Reported measurements

CaS (rock salt, Fm-3m, Z = 4) was studied experimentally, and its unit cell volume equals 185.2 Å³.
Ti3Sb (Pm-3n, Z = 2, diffraction) was studied experimentally, and its unit cell volume equals 142.1 Å³.
As measured, CeSn3 (cubic, Pm-3m, Z = 1) is found to have a unit cell volume of 104.6 Å³.
As measured, NbS2 (3R, R3m, hexagonal axes, 9 atoms per cell) is found to have a unit cell volume of 169 Å³.
CaPb3 (L1_2, Pm-3m, 4 atoms per cell) was studied experimentally, and its unit cell volume equals 116.9 Å³.
CoCr2O4 (Fd-3m, 56 atoms per cell) was studied experimentally, and its unit cell volume equals 577.8 Å³.
As measured, PrRh3B2 (CeCo3B2 type, P6/mmm, 6 atoms per cell) is found to have a unit cell volume of 80.19 Å³.
RbAgN2O6 (P21/c, Z = 4, diffraction) was studied experimentally, and its unit cell volume equals 589.6 Å³.
As measured, Zn2P3H17C4N2O12 (Pc, 80 atoms per cell, 295 K, diffraction) is found to have a unit cell volume of 743.5 Å³.
KReO4 (scheelite, I41/a, Z = 4) was studied experimentally, and its unit cell volume equals 409.7 Å³.
As measured, TmZn (Pm-3m, Z = 1, diffraction) is found to have a unit cell volume of 43.39 Å³.
TiBe12 (ThMn12 type, I4/mmm, 26 atoms per cell) was studied experimentally, and its unit cell volume equals 227.2 Å³.
As measured, Ta4CoSi (P4/mcc, 12 atoms per cell, polycrystal, 300 K, powder X-ray Rietveld) is found to have a unit cell volume of 190.2 Å³.
As measured, CuAsPbS3 (Pmn21, 24 atoms per cell, diffraction) is found to have a unit cell volume of 539.7 Å³.
As measured, C10H8MnN8O2 (P-1, Z = 1, 293 K, diffraction) is found to have a unit cell volume of 332.7 Å³.
As measured, VPt (Pmma, 4 atoms per cell, X-ray powder diffraction) is found to have a unit cell volume of 56.65 Å³.